Computed values

r²SCAN predicts that Cr<sub>4</sub>RuIr in F-43m, No. 216 has an interband imaginary permittivity ε″ at 0.5 eV of 110, an interband imaginary permittivity ε″ at 0.75 eV of 98, an interband imaginary permittivity ε″ at 1 eV of 53, an interband imaginary permittivity ε″ at 1.25 eV of 41, an interband imaginary permittivity ε″ at 1.5 eV of 57 and an interband imaginary permittivity ε″ at 2 eV of 45.
PBEsol + SOC gives L10 AgAu in P4/mmm a Drude plasma energy of 8.0 eV, a square root of the mean-square Fermi velocity of 1.23 ×10⁶ m/s, a Fermi-level density of states g(E<sub>F</sub>) summed over spin of 0.28 per eV per atom, a λ of 0.16, a λ<sub>tr</sub> of 0.15 and a λ<sub>tr</sub>-weighted median phonon energy of 11 meV. In the lab, Au0.5Ag0.5 (alloy, Fm-3m) shows a plasma energy of 9.02 eV (film, Drude term of a Drude plus two-critical-point model).
r²SCAN gives SrCu<sub>2</sub>O<sub>3</sub> in Cmmm, No. 65 a mean-field critical temperature of 476 K, a paramagnetic Curie temperature θ<sub>p</sub> of -304 K, a magnon band width of 424 meV and a maximum magnon velocity of 220 km s⁻¹.
HSE06 predicts that ZnBeTe2 in I-42d has a high-frequency dielectric constant of 7.11, a RI of 2.67, a birefringence of 0.022, a normal-incidence reflectivity from ε<sub>∞</sub> of 0.207 and an electronic polarizability of 16.1 Å³ per formula unit.
r2SCAN+rVV10 gives Tl3TaSe4 in I-43m a CBM effective mass of 0.79 m_e.
HSE06 gives Ce<sub>2</sub>O(CN<sub>2</sub>)<sub>2</sub> in C2/c, No. 15 a calculated energy gap of 3.6 eV.
optPBE-vdW predicts that Cr<sub>3</sub>Ru in Immm, No. 71 has a ΔE<sub>f</sub> of 0.1 eV per atom.
r²SCAN gives Sr<sub>2</sub>CuAgP<sub>2</sub> in P-6m2, No. 187 a ratio of bulk modulus to shear modulus of 1.52, a longitudinal sound velocity of 4.93 km s⁻¹, a shear wave velocity of 2.92 km s⁻¹, a mean sound velocity v<sub>m</sub> of 3.23 km s⁻¹, a Θ<sub>D</sub> of 343 K and a minimum lattice contribution to the thermal conductivity of 0.76 W m⁻¹ K⁻¹.
r2SCAN+U predicts that MgCrF<sub>5</sub> in P2<sub>1</sub>2<sub>1</sub>2<sub>1</sub>, No. 19 has an electron DOS mass m<sub>de</sub> of 5.4 m_e, a N<sub>C</sub> (300 K) of 3.2e+20 per cm³, an energy separation to the next conduction band of the same spin of 0.00 eV, a ΔE from CBM to opposite-spin CBM of 1.20 eV, an effective hole mass of 25 m_e and a m*<sub>DOS</sub>,h of 20 m_e.
r²SCAN gives Ca3CuZn3 in C2/m an interband imaginary permittivity ε″ at 3 eV of 4.1 and an interband imaginary permittivity ε″ at 5 eV of 3.3.
r²SCAN predicts that NaEr(SO<sub>4</sub>)<sub>2</sub> in P2<sub>1</sub>/m, No. 11 (remark: 4f levels left out) has a pressure derivative of the band gap of -24.6 meV/GPa, a calculated V(dE_g/dV) of 0.93 eV, a calculated derivative of the smallest direct gap with respect to ln V of 1.32 eV and a hydrostatic bulk modulus of 38.0 GPa.
HSE06 gives MnZnMo<sub>2</sub>O<sub>8</sub> in P-1, No. 2 (2 + 2 superlattice) a largest atomic spin magnetic moment of 4.495 μB.
r2SCAN+U gives Han blue (BaCuSi<sub>4</sub>O<sub>10</sub>) (remark: the magnetic order is undecided) a magnetic moment per atom of 0.1 μ_B/atom.
rVV10 predicts that YHgNS in R-3m has a lowest q = 0 optical phonon frequency ν<sub>opt</sub> (minus sign if imaginary) of 10.87 cm⁻¹.
r²SCAN gives ScZr<sub>2</sub>As<sub>2</sub> in P4/mbm, No. 127 a σ<sub>abs</sub>/V for a small spherical nanoparticle in water at λ = 400–700 nm of 13 μm²/μm³ and a σ<sub>abs</sub>/V for a small spherical nanoparticle in water at λ = 700–1350 nm of 5.1 μm²/μm³.
r²SCAN gives Mg<sub>4</sub>PdAg<sub>5</sub> in C2/m, No. 12 a color coordinate L* of 88, a colour parameter a* of 10, a b* (CIELAB color) of 7 and a chroma in the CIE L*a*b* colour space of 12.